Computed values

* TaNiSi (F4̄3m): PBEsol density of states within about 0.2 eV of the Fermi level 0.734 states/eV per atom, mean Fermi velocity 3.848 10⁵ m/s, shear modulus (Hill average) 78.85 GPa, Young's modulus (Hill average) 209.4 GPa, elastic constant C11 304.6 GPa, elastic constant C12 151.7 GPa
* body-centered cubic Rb, under 1.5 GPa: PBEsol density of states within about 0.2 eV of the Fermi level 0.888 states/eV per atom, mean Fermi velocity 6.599 10⁵ m/s, Drude plasma energy (mean over directions) 4.064 eV, resistivity times mean free path, ρλ (mean over directions) 20.34 10⁻¹⁶ Ω m² [lab value: Rb (Im-3m) at ambient pressure: plasma energy 3.65 eV (from optical plasma edge, core polarisation neglected)]
* Ta₂RuAl (I4/mmm), lattice parameters set to Ta₂RuCu values: PBEsol density of states within about 0.2 eV of the Fermi level 0.933 states/eV per atom, mean Fermi velocity 4.236 10⁵ m/s, Drude plasma energy (mean over directions) 6.238 eV, Drude plasma energy (in the basal plane) 5.681 eV, Drude plasma energy (along c) 7.225 eV, resistivity times mean free path, ρλ (mean over directions) 6.738 10⁻¹⁶ Ω m²
* CrPI, sheet, two layers, turned 180°, P over Cr: LDA density of states within about 0.2 eV of the Fermi level 0.669 states/eV per atom, spin polarisation near the Fermi level 68.18 %, largest spin moment on one atom 2.082 μB, binding energy of the two layers 0.408 J/m²
* YGa2 (P6/mmm), +3.6% biaxial strain in the (0001) plane, other dimensions held: r2SCAN density of states within about 0.2 eV of the Fermi level 0.453 states/eV per atom, mean Fermi velocity 6.175 10⁵ m/s, Drude plasma energy (mean over directions) 4.843 eV, Drude plasma energy (in the basal plane) 5.130 eV, Drude plasma energy (along c) 4.211 eV, resistivity times mean free path, ρλ (mean over directions) 14.97 10⁻¹⁶ Ω m²
* PdTe₂ (P3̄m1): r2SCAN density of states within about 0.2 eV of the Fermi level 0.454 states/eV per atom, mean Fermi velocity 6.499 10⁵ m/s, Drude plasma energy (mean over directions) 5.331 eV, Drude plasma energy (in the basal plane) 5.479 eV, Drude plasma energy (along c) 5.024 eV, resistivity times mean free path, ρλ (mean over directions) 13.97 10⁻¹⁶ Ω m² [lab value: plasma energy 4.5 eV (roughly, in the basal plane, at a low temperature, from the optical conductivity's spectral weight, on a single crystal), plasma energy 4.5 eV (in the basal plane, 10 K, infrared reflectivity)]
* TiAgIrAl (F4̄3m): SCAN density of states within about 0.2 eV of the Fermi level 0.756 states/eV per atom, mean Fermi velocity 3.164 10⁵ m/s
* Pt2Si (I4/mmm), at 2.5 GPa: optB88-vdW density of states within about 0.2 eV of the Fermi level 0.256 states/eV per atom, mean Fermi velocity 10.41 10⁵ m/s
* MoRu (P6̄m2), (112̄0) surface plane, film 6.9 angstroms in thickness: PBE density of states within about 0.2 eV of the Fermi level 1.214 states/eV per atom
* NaZn₃ (Pm3̄m): r2SCAN (remark: doubtful) density of states within about 0.2 eV of the Fermi level 0.312 states/eV per atom, mean Fermi velocity 12.01 10⁵ m/s
* beta-Sn (I41/amd), +1.6% biaxial strain in the (001) plane: PBE+D3(BJ) density of states within about 0.2 eV of the Fermi level 0.483 states/eV per atom, mean Fermi velocity 12.89 10⁵ m/s, Drude plasma energy (mean over directions) 9.082 eV, Drude plasma energy (in the basal plane) 9.357 eV, Drude plasma energy (along c) 8.506 eV, resistivity times mean free path, ρλ (mean over directions) 8.281 10⁻¹⁶ Ω m²
* dhcp Au: vdW-DF density of states within about 0.2 eV of the Fermi level 0.283 states/eV per atom, mean Fermi velocity 13.81 10⁵ m/s
* SrSi (Cmcm): PBE density of states within about 0.2 eV of the Fermi level 0.378 states/eV per atom, mean Fermi velocity 3.862 10⁵ m/s
* MgRh, (110)-cut slab, ~11 Å thick: PBEsol density of states within about 0.2 eV of the Fermi level 0.816 states/eV per atom
* ZrS (P4/nmm), applied [100]–[001] shear of +6.75%: r2SCAN (remark: doubtful: the cells may differ in a second way, such as a distortion that only some of them made, so their differences needn't come from the stated change) density of states within about 0.2 eV of the Fermi level 0.479 states/eV per atom, mean Fermi velocity 4.834 10⁵ m/s, Drude plasma energy (mean over directions) 4.777 eV, resistivity times mean free path, ρλ (mean over directions) 13.26 10⁻¹⁶ Ω m², energy relative to the unstrained cell -0.177 meV/atom, shear stress 2.117 GPa
* K, (001) film, about 8 Å thick: PBE density of states within about 0.2 eV of the Fermi level 0.910 states/eV per atom
* AlB2-type MgB₂ (P6/mmm): LDA density of states within about 0.2 eV of the Fermi level 0.230 states/eV per atom, mean Fermi velocity 8.444 10⁵ m/s
* Pd₂CuIn (P3m1): r2SCAN density of states within about 0.2 eV of the Fermi level 0.417 states/eV per atom, mean Fermi velocity 6.183 10⁵ m/s, Drude plasma energy (mean over directions) 5.633 eV, Drude plasma energy (in the basal plane) 5.861 eV, Drude plasma energy (along c) 5.147 eV, resistivity times mean free path, ρλ (mean over directions) 11.24 10⁻¹⁶ Ω m²
* AgNiSn2 (P-3m1): PBE density of states within about 0.2 eV of the Fermi level 0.442 states/eV per atom, mean Fermi velocity 7.545 10⁵ m/s
* LaZn (Pm3̄m): r2SCAN density of states within about 0.2 eV of the Fermi level 0.944 states/eV per atom, mean Fermi velocity 4.519 10⁵ m/s, Drude plasma energy (mean over directions) 5.101 eV, resistivity times mean free path, ρλ (mean over directions) 11.18 10⁻¹⁶ Ω m²
* Zr₂HfCN₂ (I4/mmm): PBEsol density of states within about 0.2 eV of the Fermi level 0.255 states/eV per atom, shear modulus (Hill average) 183.7 GPa, Young's modulus (Hill average) 447.1 GPa, elastic constant C11 502.5 GPa, elastic constant C12 182.7 GPa, elastic constant C13 108.6 GPa
* Li₂PdSb (F4̄3m): WC density of states within about 0.2 eV of the Fermi level 0.311 states/eV per atom, mean Fermi velocity 8.083 10⁵ m/s
* TiWCo₆ (P6̄m2): WC density of states within about 0.2 eV of the Fermi level 0.913 states/eV per atom
* Ti2Cd (I4/mmm), on the lattice of Ti2Pd: LDA density of states within about 0.2 eV of the Fermi level 1.054 states/eV per atom, mean Fermi velocity 2.788 10⁵ m/s
* LiTiTe2 (P-3m1): PBEsol density of states within about 0.2 eV of the Fermi level 0.573 states/eV per atom, mean Fermi velocity 3.101 10⁵ m/s, spin polarisation near the Fermi level 15.88 %, largest spin moment on one atom 0.413 μB, Drude plasma energy (mean over directions) 2.778 eV, Drude plasma energy (in the basal plane) 3.213 eV
* ZrTiSi2 (Pmn21), (100) surface, 5.6 Å film: PBEsol density of states within about 0.2 eV of the Fermi level 0.531 states/eV per atom
* VW₂Ge₂Si₄ (Fmmm), (010) surface plane, film 12.0 angstroms in thickness: PBE density of states within about 0.2 eV of the Fermi level 0.629 states/eV per atom
* LuCu₂Si₂ (I4/mmm), lattice parameters set to CaCu₂Si₂ values: PBEsol density of states within about 0.2 eV of the Fermi level 0.240 states/eV per atom, Drude plasma energy (mean over directions) 5.267 eV, Drude plasma energy (in the basal plane) 5.194 eV, Drude plasma energy (along c) 5.410 eV, resistivity times mean free path, ρλ (mean over directions) 14.90 10⁻¹⁶ Ω m², resistivity times mean free path, ρλ (in the basal plane) 16.09 10⁻¹⁶ Ω m²
* AuCuIn₂ (P3̄m1): PBEsol density of states within about 0.2 eV of the Fermi level 0.431 states/eV per atom, mean Fermi velocity 9.931 10⁵ m/s, shear modulus (Hill average) 18.27 GPa, Young's modulus (Hill average) 51.26 GPa, elastic constant C11 97.27 GPa, elastic constant C12 83.16 GPa
* B2 YZn, (001) in-plane biaxial strain of +1%: r2SCAN density of states within about 0.2 eV of the Fermi level 0.894 states/eV per atom, mean Fermi velocity 3.843 10⁵ m/s, Drude plasma energy (mean over directions) 4.539 eV, Drude plasma energy (in the basal plane) 4.563 eV, Drude plasma energy (along c) 4.489 eV, resistivity times mean free path, ρλ (mean over directions) 11.14 10⁻¹⁶ Ω m²
* SrAuSi₃ (I4mm), (100) surface plane, film 8.8 angstroms in thickness: PBEsol (remark: doubtful) density of states within about 0.2 eV of the Fermi level 0.285 states/eV per atom
* α-NbPd₃, applied [001]–[110] shear of +2.4%: PBEsol density of states within about 0.2 eV of the Fermi level 0.464 states/eV per atom, mean Fermi velocity 4.588 10⁵ m/s, energy relative to the unstrained cell 3.300 meV/atom, shear stress 2.952 GPa